Calculated properties

Crystal  Symmetry  Case  experiment  Functional  Result
monoclinic Mn2CrSbS6  Cm, No. 8  -  -  r2SCAN+rVV10  volume per atom 20 A^3/atom
tetragonal CoPt  P4/nmm, No. 129  -  CoPt (P4/mmm): formation enthalpy = -25 kJ/mol, or -0.13 eV/atom (thermochemical compilation)  DFT (PBEsol)  formation energy 0.0 eV per atom
rhombohedral LiBa3RuO6  R-3c, No. 167  -  -  r2SCAN meta-GGA  E_above_hull 0.0 meV atom⁻¹; cohesive energy 5.20 eV per atom; crystallographic density Dx 6.00 g cm⁻³
Cd4ZnTe5  R3m  -  -  WC  mh* (harmonic average over directions) 0.165 m₀
F-43m InP(100) on Pnma NdScO3(101), fit 2  -  -  -  r2SCAN+rVV10  separation work 1.38 J/m^2; minimum interfacial distance 2.18 angstrom; dipole potential step across the interface 1.65 eV
rhombohedral MgCdO2  R3m, No. 160  N on the O site, 3a position (0, 0, 0.89), optimal growth conditions for forming this defect  -  r2SCAN with HSE06 band edges  E_f(q = +1, EF = E_VBM) 2.50 eV; E_f(q = 0, EF = E_VBM) 3.41 eV; E_f(q = -1, EF = E_VBM) 5.39 eV
rhombohedral C18H12Br5Fe2N6S6  R3, No. 146  -  -  r2SCAN + spin-orbit coupling  anisotropy constant K 0.025 MJ/m³; magnetic anisotropy energy (MAE) 0.11 meV per magnetic atom; spin magnetisation 0.08 T
rhombohedral Ga7S10  R32, No. 155  T = 600 K  -  r2SCAN meta-GGA  median mean free path of heat carriers 86 nm; median group speed of heat-conducting phonon modes 2.3 km s⁻¹; median heat-carrier lifetime 30 ps